Calculated properties

Calculations on Rb2BrCl (R-3m) with HSE06 yield a calculated smallest direct gap of 5.71 eV.
With r2SCAN, we obtain for intermetallic RbLaPt₄ (R3̄m) a ρ of 13.54 g cm⁻³, an E_compound − E_competing phases of 21 meV per atom, a crystal binding energy relative to isolated atoms of 5.30 eV atom⁻¹ and a DOS at the Fermi level of 0.51 per eV per atom.
Calculations on the copper mercury iodide Cu₂HgI₄ (P4̄2m) with r2SCAN yield a ρ of 5.897 g cm⁻³, a ⟨dNN⟩ of 2.648 Å, a lattice parameter along the a axis of 6.095 Å, a lattice parameter c of 6.332 Å and a Cu-site bond length averaged over the 4 nearest neighbours of 2.615 Å. Experiment gives Cu2HgI4 (P-42m) a = 6.08, c = 6.135 Å (diffraction). Experiment gives Cu2HgI4 (α, F-43m) a density of 6.116 g/cm³.
With r2SCAN+rVV10, we obtain for the copper hafnium telluride Cu₄HfTe₄ (P4̄3m) a mean atomic volume of 24.4 A^3/atom.
With HSE06, we obtain for LaPCl (P2₁/c) a calculated smallest direct gap of 1.88 eV.
With r2SCAN, we obtain for TiP (Fm-3m) (no spin) a calculated band gap Eg of 0.00 eV.
With GW (G₀W₀@r2SCAN), we obtain for MgInBr3 (R3m) a calculated band gap Eg of 5.07 eV.
Calculations on GaPSeS₃ (P1) with r2SCAN+rVV10 yield an average effective mass of the heavier carrier of 0.86 m0 and a heavier-to-lighter carrier mean effective mass ratio of 1.01.